Calculated properties

| Compound | Symmetry | System | Theory | Calculated Eg [eV] | experimental value |
|---|---|---|---|---|---|
| Cs2Mg3S4 | Ibam | - | r2SCAN+rVV10 | 4.0 | - |
| CaAs2 | I4122 | - | HSE06 hybrid DFT | 0.9 | - |
| C13H15NO5 | P-1 | - | HSE06 hybrid DFT | 3.4 | - |
| CsLi2(OH)3 | P21/m | - | r2SCAN meta-GGA | 5.1 | - |
| PtAu2In | I-4m2 | - | HSE06 hybrid DFT | 0.0 | - |
| Sc3Pd2PtGa3 | P-62m | - | r2SCAN meta-GGA | 0.0 | - |
| HfSnO4 | P2_1/c | - | r2SCAN meta-GGA | 3.3 | - |
| C5H13NO | P2_12_12_1 | - | HSE06 hybrid DFT | 7.0 | - |
| V2MoO8 | Cmm2 | -2.25% [010] uniaxial strain | HSE06 hybrid DFT | 2.3 | - |
| Bi2CuTaO6 | P2_1/c | - | r2SCAN meta-GGA | 1.6 | - |
| SrCa2P2 | P-3m1 | - | GGA-PBEsol | 1.5 | - |
| AlVTe2O8 | P21/c | - | PBE0 | 5.0 | band gap = 2.9 eV (UV-vis diffuse reflectance) |